DFT results

Calculations on CsSc(SeO3)2 [Pnma] with PBE+D3 yield a lattice constant a of 17.683 Å, a lattice constant b of 5.655 Å and a lattice constant c of 6.963 Å. As measured, it has a = 17.48, b = 5.604, c = 6.992 Å (298 K, diffraction, on the paper's own axes). With DFT (PBEsol), we obtain for InGaTeS5 [P1] a lattice constant a of 6.430 Å, a lattice constant b of 6.579 Å, a lattice constant c of 6.697 Å, a density of 3.748 g/cm³ and a mean distance to the nearest neighbour of 2.309 Å. Calculations on NaTl3Br4 [Cmmm] (+2% uniaxial deformation along [010]) with r2SCAN meta-GGA yield a lattice constant a of 9.293 Å, a lattice constant b of 13.31 Å, a lattice constant c of 4.564 Å, a density of 5.623 g/cm³, a mean distance to the nearest neighbour of 3.199 Å and a shortest distance from Na to its first shell of neighbours of 3.118 Å. Calculations on a (101)-oriented film of Sc2O (thickness t ≈ 12 Å) with DFT (PBEsol) yield a lattice constant a of 4.349 Å, a lattice constant b of 10.53 Å, a mean distance to the nearest neighbour of 2.149 Å and a height between the outermost atoms of 10.65 Å. Calculations on CeRh3 [Pm-3m] with r2SCAN0 yield a lattice constant a of 3.996 Å. When it is measured, a = 4.02 Å (Cu3Au type). Calculations on C14 ScFe2 [P63/mmc] with PBE0 yield a lattice constant a of 5.128 Å and a lattice constant c of 8.206 Å. Experimentally, ScFe2 (P63/mmc) has a = 4.953, c = 8.093 Å (C14 MgZn2 type, polycrystal, X-ray diffraction). With r2SCAN meta-GGA, we obtain for Cd3Zn3S2Se4 [Pm] ((001) plane strained biaxially by +1.6%) a lattice constant a of 7.222 Å, a lattice constant b of 4.157 Å, a lattice constant c of 10.01 Å, a density of 5.047 g/cm³, a mean distance to the nearest neighbour of 2.470 Å and a shortest distance from Cd to its first shell of neighbours of 2.549 Å. With HSE06+D3, we obtain for C8H8ClNO6 [P-1] (under 2 GPa pressure) a lattice constant a of 4.756 Å, a lattice constant b of 8.144 Å, a lattice constant c of 11.90 Å, a density of 1.899 g/cm³, a mean distance to the nearest neighbour of 1.164 Å and a shortest distance from H to its first shell of neighbours of 0.988 Å.